Computed values

Na9Ag3BiNb3O16 (R3m); r2SCANh; total magnetic moment per atom: 0.0 μ_B/atom
NaCa2MnCl8 (P2/m); r2SCAN+U+rVV10; total magnetic moment per atom: 0.0 μ_B/atom
C20H40CuN6O8 (No. 2); r2SCAN+rVV10; total magnetic moment per atom: 0.0 μ_B/atom
SmSnO (No. 129), on the lattice of LuSnO; HSE06; total magnetic moment per atom: 1.7 μ_B/atom
MgCoRh2C (No. 123); r2SCAN; total magnetic moment per atom: 0.0 μ_B/atom
rhombohedral vanadium sesquioxide, -2.4% biaxial strain in the (10-10) plane; LDA; total magnetic moment per atom: 0.5 μ_B/atom
La2Fe3Al9 (No. 15); r2SCAN; total magnetic moment per atom: 0.1 μ_B/atom
PdNi, (11-20) film, about 8 Å thick, with Ru for the outermost Pd; PBEsol; total magnetic moment per atom: 0.6 μ_B/atom
RuO2 (P42/mnm); vdW-DF-cx; total magnetic moment per atom: 0.0 μ_B/atom
FrCe2CuSe4 (No. 63); r2SCAN+rVV10; total magnetic moment per atom: 0.0 μ_B/atom
Li3V2O4F2 (No. 11); r2SCAN+U; total magnetic moment per atom: 0.3 μ_B/atom
bonattite (CuSO4·3H2O); r2SCAN; total magnetic moment per atom: 0.1 μ_B/atom
MgCo3Zn2 (No. 12); r2SCAN (remark: the magnetic order is undecided); total magnetic moment per atom: 0.8 μ_B/atom
CrTi2NbN4 (No. 8), spins parallel; r2SCAN; total magnetic moment per atom: 0.3 μ_B/atom
Fe2MnAl (No. 107); r2SCAN; total magnetic moment per atom: 0.0 μ_B/atom [lab value: Fe2MnAl (Fm-3m): saturation moment per atom = 0.395 μB (magnetization)]
NbNi7 (No. 225); r2SCAN; total magnetic moment per atom: 0.3 μ_B/atom
olivine-type CaMnGeO4; r2SCAN+U+rVV10; total magnetic moment per atom: 0.0 μ_B/atom
CsMnBiCl6 (No. 149); r2SCAN; total magnetic moment per atom: 0.6 μ_B/atom
Ti2Cu2AuZn2 (No. 166); r2SCAN; total magnetic moment per atom: 0.0 μ_B/atom
ordered CuGa0.5Al0.5S2 (No. 121); r2SCAN; total magnetic moment per atom: 0.0 μ_B/atom
Mg2Tc (No. 129); r2SCAN; total magnetic moment per atom: 0.0 μ_B/atom
HfFePd6 (No. 123); HSE06 (remark: not the ground state); total magnetic moment per atom: 0.6 μ_B/atom
cobalt (Co) (No. 225), (1 1 1) surface, 6.0 Å film; LDA; total magnetic moment per atom: 1.6 μ_B/atom
RuPt2AgCu4 (No. 166), +0.5% biaxial strain in the (11-20) plane; PBEsol; total magnetic moment per atom: 0.2 μ_B/atom